1. MnGaB [No. 62]: r2SCAN E_form 0.1 eV per atom
2. Mg₄Cd₈Zn₄OTe₁₅ [No. 1]: HSEsol E_form -0.7 eV per atom
3. CaCoRhP₂ [No. 119]: r2SCAN E_form -0.9 eV per atom
4. Pt3Ni4 [C2/m]: LDA (remark: doubtful: it includes the strain energy of another functional's geometry) E_form 0.0 eV per atom
5. Ba₃Pt₄In₂ [No. 12]: r2SCAN E_form -0.8 eV per atom
6. Ir6Rh6TiAl3 [Fmm2]: r2SCAN E_form -0.5 eV per atom
7. MgBe2Te3 [Cc]: r2SCAN+rVV10 E_form -0.6 eV per atom
8. Ca₃Cu₆Zn₂ [No. 229]: r2SCAN E_form -0.1 eV per atom
9. In3GaBNP4 [Cm]: r2SCAN E_form -0.2 eV per atom
10. α-TeO₂: B3LYP E_form -0.9 eV per atom; vs experiment: formation enthalpy -78 kcal/mol, or -1.13 eV/atom (298 K)
11. MoPd₂ [No. 71]: r2SCAN E_form -0.1 eV per atom
12. PbZn₃S₄ [No. 160]: LDA (remark: doubtful: it includes the strain energy of another functional's geometry) E_form -0.6 eV per atom
13. Si₂Bi₂Se [No. 11]: r2SCAN+rVV10 E_form -0.1 eV per atom
14. D019 Ti₃Ga: TM (remark: doubtful: it includes the strain energy of another functional's geometry) E_form -0.4 eV per atom
15. Pt3In [P63/mmc]: r2SCAN E_form -0.4 eV per atom
16. Sm₂ReO₅ [No. 85]: r2SCAN E_form -3.1 eV per atom
17. ordered W₀.₅Mo₀.₅Te₀.₅Se₁.₅ [No. 6]: r2SCAN+rVV10 E_form -0.5 eV per atom
18. Ni₃TeO₆ [No. 146]: LDA E_form -1.0 eV per atom; vs experiment: formation enthalpy -1.311 eV/atom (powder, 298 K, transpiration vapour pressure)
19. Tc2Fe3Si [I41/amd]: r2SCAN E_form -0.1 eV per atom
20. Be₄B₆O₁₂S [No. 217]: r2SCAN E_form -2.6 eV per atom
21. MoCoP₂ [No. 194]: r2SCAN E_form -0.6 eV per atom
22. Na2Mg2PBi [P4mm]: r2SCAN E_form -0.6 eV per atom
23. Tb₂MgS₄ [No. 36]: r2SCAN E_form -2.2 eV per atom
24. NaSr₂Se [No. 129]: r2SCAN E_form -1.2 eV per atom
25. Ca₂Ir₂ZnGe₃ [No. 8]: r2SCAN E_form -0.6 eV per atom
26. MgTaCu4 [F-43m]: r2SCAN E_form 0.1 eV per atom
27. PbHg₂O₂(SO₄) [No. 2]: r2SCAN E_form -1.1 eV per atom
28. Ba₂HfNbSe₆ [No. 123]: MACE-MPA-0 (machine-learned potential) E_form -1.4 eV per atom
29. Sr2InAlO5 [P21/c]: r2SCAN E_form -2.8 eV per atom
30. Cs₂SrPb(CO₃)TeF₂ [No. 187]: r2SCAN E_form -2.2 eV per atom
31. Cs₂₀BiAs₃S₁₆F₈ [No. 38]: HSEsol E_form -1.5 eV per atom
32. BaCuBi₃ [No. 31]: r2SCAN+rVV10 E_form -0.4 eV per atom